Computed values

ZrTe₅ (zirconium pentatelluride) (Cmcm, no. 63), 300 K by r2SCAN+rVV10 => κ_L 2.1 W m⁻¹ K⁻¹, isotopically pure lattice thermal conductivity 2.1 W m⁻¹ K⁻¹, lattice thermal conductivity at a grain size of 100 nm 1.6 W m⁻¹ K⁻¹, lattice component of thermal diffusivity 1.8 mm²/s, C_V/V 1.19 MJ/(m³ K), heat-capacity-weighted anharmonic linewidth (% of frequency) 2.1; vs lab value: thermal conductivity = 2.2 W/(m K) (polycrystal, 295 K, PPMS)
Sr2MnUO6 (P21/c), at 600 K by r2SCAN+U => phonon thermal conductivity along the a axis 1.8 W m⁻¹ K⁻¹, b-axis lattice thermal conductivity 1.7 W m⁻¹ K⁻¹, κ_L along c 1.8 W m⁻¹ K⁻¹
CrO₆SnV (P4₂nm, no. 102), 300 K by r2SCAN+U => phonon thermal conductivity along the a axis 8.1 W m⁻¹ K⁻¹, b-axis lattice thermal conductivity 8.1 W m⁻¹ K⁻¹, κ_L along c 8.3 W m⁻¹ K⁻¹
Bi₂IO₄Pr (P4/mmm, no. 123), 300 K by r²SCAN => phonon thermal conductivity along the a axis 7.1 W m⁻¹ K⁻¹, b-axis lattice thermal conductivity 7.1 W m⁻¹ K⁻¹, κ_L along c 1.3 W m⁻¹ K⁻¹
Ba₄O₁₀PtTi₂ (Cmce, no. 64), 600 K by r²SCAN => phonon thermal conductivity along the a axis 1.5 W m⁻¹ K⁻¹, b-axis lattice thermal conductivity 0.94 W m⁻¹ K⁻¹, κ_L along c 1.3 W m⁻¹ K⁻¹
Cu₂HfSeTe₂ (C2/m, no. 12), 600 K by r²SCAN => κ_L 1.2 W m⁻¹ K⁻¹, isotopically pure lattice thermal conductivity 1.2 W m⁻¹ K⁻¹, lattice thermal conductivity at a grain size of 100 nm 0.89 W m⁻¹ K⁻¹, lattice component of thermal diffusivity 0.71 mm²/s, C_V/V 1.72 MJ/(m³ K), heat-capacity-weighted anharmonic linewidth (% of frequency) 5.6
FeGeHfRu (F4̄3m, no. 216), 300 K by r²SCAN => κ_L 14 W m⁻¹ K⁻¹, isotopically pure lattice thermal conductivity 16 W m⁻¹ K⁻¹, lattice thermal conductivity at a grain size of 100 nm 9.4 W m⁻¹ K⁻¹, lattice component of thermal diffusivity 5.2 mm²/s, C_V/V 2.73 MJ/(m³ K), heat-capacity-weighted anharmonic linewidth (% of frequency) 0.44
BeCrCsSe₃ (Cmcm, no. 63), 600 K by r2SCAN+rVV10 => phonon thermal conductivity along the a axis 2.8 W m⁻¹ K⁻¹, b-axis lattice thermal conductivity 0.55 W m⁻¹ K⁻¹, κ_L along c 1.4 W m⁻¹ K⁻¹